Computed values

When B1 lithium fluoride is calculated with GLLB-SC (remark: doubtful), the m<sub>h</sub>* (harmonic average over directions) is 1.000 mₑ. When trigonal Li<sub>7</sub>B<sub>2</sub> (space group P-3m1) is calculated with PBEsol, the logarithmic average phonon frequency ω<sub>log</sub> is 26.9 meV, the London penetration depth λ<sub>L</sub> in the clean limit is 44 nm, the superconducting coherence length in the clean limit is 1520 nm, the Fermi-surface variation of the superconducting energy gap Δ is 590 % and the λ⟨ω²⟩ is 749 meV². We ran HSE06 on NaLiO (space group P63/mmc) and found that its calculated minimum vertical gap between the valence and conduction bands is 4.83 eV. We ran r²SCAN on orthorhombic LiCuHfS<sub>3</sub> (space group Cmc2<sub>1</sub>) and found that its crystallographic density D<sub>x</sub> is 5.42 g/cm³, its energy above the convex hull of competing phases is 67 meV atom⁻¹ and its E<sub>coh</sub> per atom is 4.76 eV/atom. We ran r2SCAN+rVV10 on tetragonal ordered InI<sub>0.5</sub>Br<sub>0.5</sub> (space group P4/mmm) and found that its magnetization M is 0.00 μ_B/atom. When AgCuAl (space group P3m1) (on the lattice of NiCuAl) is calculated with PBEsol, the electronic density of states near the Fermi level (within about 0.2 eV) is 0.257 states/eV per atom, the Fermi velocity averaged over the Fermi surface is 9.435 10⁵ m/s, the free-carrier plasma energy averaged over all directions is 7.859 eV, the Drude plasma frequency for light polarized in the basal plane is 7.414 eV, the bare c-axis plasma frequency ω<sub>p</sub>,c is 8.681 eV and the direction-averaged resistivity scaling figure of merit (ρ<sub>0λ</sub>) is 8.679 10⁻¹⁶ Ω m². When orthorhombic Ge<sub>5</sub>C (space group Imm2) is calculated with PET-OMat-S (machine-learned potential), the mean atomic volume is 19.3 Å³/atom. When hcp lead (space group P6<sub>3</sub>/mmc) is calculated with PBEsol, the lowest optical phonon frequency at Γ (imaginary shown as negative) is 22.64 cm⁻¹. We ran rev-vdW-DF2 on tetragonal ordered Rb<sub>0.5</sub>Li<sub>0.5</sub>I (space group P4/mmm) and found that its mean atomic volume is 41.0 Å³/atom. We ran r2SCAN+rVV10 on trigonal LaCuSiH (space group P3m1) and found that its mean atomic volume is 16.3 Å³/atom. When cubic SrMoF<sub>6</sub> (space group Fm-3m) is calculated with r2SCAN+U, the calculated minimum vertical gap between the valence and conduction bands is 1.98 eV. We ran r²SCAN on orthorhombic PuMo<sub>2</sub>O<sub>7</sub> (space group Cmc2<sub>1</sub>) and found that its calculated energy gap is 0.00 eV. We ran r²SCAN on CuAu-ordered Ga2PAs (space group P-4m2) (-2% biaxial strain in the (001) plane) and found that its mean atomic volume is 21.2 Å³/atom. When δ′-LiAl3 (space group Pm-3m) is calculated with r²SCAN, the mean atomic volume is 16.0 Å³/atom. We ran r²SCAN on ThUTe2 (space group P4/mmm) and found that its crystallographic density D<sub>x</sub> is 9.56 g/cm³, its energy above the convex hull of competing phases is 66 meV atom⁻¹, its E<sub>coh</sub> per atom is 5.04 eV/atom and its Fermi-level density of states is 0.84 per eV per atom. We ran r²SCAN on tetragonal LaZn<sub>4</sub> (space group I4/mmm) and found that its formation enthalpy is -0.37 eV/atom. Experimentally, LaZn4 (Cmcm) has a formation enthalpy of -0.336 eV per atom (at 298 K, by solution calorimetry in tin). We ran r²SCAN on monoclinic U<sub>2</sub>BC (space group C2/m) and found that its crystallographic density D<sub>x</sub> is 14.93 g/cm³, its energy above the convex hull of competing phases is 67 meV atom⁻¹, its E<sub>coh</sub> per atom is 6.52 eV/atom and its Fermi-level density of states is 1.16 per eV per atom. We ran r²SCAN on tetragonal LiEuOTe (space group P4/nmm) (remark: the magnetic order is undecided) and found that its maximum local magnetic moment is 6.14 μ_B, its μ<sub>0M</sub> is 0.86 T, its abs((N_↑ − N_↓)/(N_↑ + N_↓)) at E<sub>F</sub> is 64 % and its energy advantage of parallel spin alignment over the best alternative arrangement is 1 meV per magnetic atom. We ran r2SCAN+rVV10 on hexagonal K<sub>5</sub>CuAs<sub>2</sub> (space group P6<sub>3</sub>/mmc) and found that its mean atomic volume is 32.6 Å³/atom. In the lab, it shows a volume of 29.38 Å³/atom (diffraction). When the hexagonal ordered Ta<sub>0.5</sub>Nb<sub>0.5</sub>C (11-20) surface (space group P-6m2) (film thickness 6.1 Å) is calculated with RPBE, the electronic density of states near the Fermi level (within about 0.2 eV) is 0.409 states/eV per atom. When tetragonal NaAlSi (space group P4/nmm) is calculated with r²SCAN, the magnetization M is 0.00 μ_B/atom. When rhombohedral Ba2CrRuO6 (space group R-3m) (transition: Curie) is calculated with r²SCAN, the energy of the spin-disordered state relative to the magnetically ordered state is 183 meV per spin, the local magnetic moment ratio m<sub>disordered</sub>/m<sub>ordered</sub> is 103 % and the pressure change ΔP induced by magnetic disorder is 1.2 GPa. We ran PBEsol on layered LiRhO2 (space group R-3m) and found that its G<sub>H</sub> is 50.70 GPa, its VRH Young's modulus is 134.7 GPa, its elastic stiffness constant C<sub>11</sub> is 259.7 GPa, its elastic stiffness constant C<sub>12</sub> is 121.8 GPa and its elastic stiffness constant C<sub>13</sub> is 75.19 GPa. When Rb2CrCl2F4 (space group I4/mmm) is calculated with r2SCAN+U, the mean atomic volume is 20.6 Å³/atom. When an atomically thin sheet of monoclinic BiSbTe<sub>3</sub> (space group P2/m) (1L nanosheet) is calculated with LDA, the surface electron affinity is 4.33 eV. When hexagonal Ti<sub>2</sub>GeN (space group P6<sub>3</sub>/mmc) is calculated with PBEsol, the formation enthalpy is -1.35 eV/atom. We ran r²SCAN on tetragonal WIr<sub>2</sub>Al (space group P4/mmm) and found that its Debye temperature from elastic constants is 438.9 K. When cubic Mg<sub>3</sub>InC (space group Pm-3m) is calculated with PBEsol (remark: without LO-TO splitting), the top zone-centre optical mode is 509 cm⁻¹. We ran r²SCAN on monoclinic K<sub>2</sub>CaAs<sub>2</sub>O<sub>7</sub> (space group C2/c) and found that its magnetization M is 0.00 μ_B/atom. We ran PBEsol on trigonal AgCuIn<sub>2</sub> (space group P-3m1) and found that its mean atomic volume is 20.1 Å³/atom. We ran r²SCAN on L12 ScGa<sub>3</sub> (space group Pm-3m) and found that its magnetization M is 0.00 μ_B/atom. We ran PBEsol on rock-salt sodium chloride (at 8 gigapascals) (remark: doubtful) and found that its mean κ<sub>lat</sub> (T = 300 K) is 16.98 W/m·K and its directionally averaged lattice thermal conductivity at 300 K without isotope scattering is 17.38 W/m·K. As measured, NaCl (rock salt, Fm-3m) at ambient pressure has a thermal conductivity of 6.5 W/(m K).